Calculated properties

compound & symmetry & method & estimated energy of the first Ce³⁺ 4f–5d absorption band [eV] \\
\hline
K3YH6 & P21/c & r2SCAN+U ΔSCF, scaled to measurement & 2.19 \\
CaCdW2O8 & C2/m & r2SCAN+U ΔSCF, scaled to measurement & 3.63 \\
Ca3NF3 & Pm-3m & r2SCAN+U ΔSCF, scaled to measurement & 2.41 \\
orthorhombic LaLuO3 & - & r2SCAN+U ΔSCF, scaled to measurement & 3.84 \\
SrHCl & P4/nmm & r2SCAN+U ΔSCF, scaled to measurement & 3.69 \\
X1-La2SiO5 & - & PBEsol ΔSCF, scaled to measurement & 3.54 \\
La3Si6N11 & P4bm & r2SCAN+U ΔSCF, scaled to measurement & 2.77 \\
Li2SrAl2O2N2 & P42/m & r2SCAN+U ΔSCF, scaled to measurement & 2.52 \\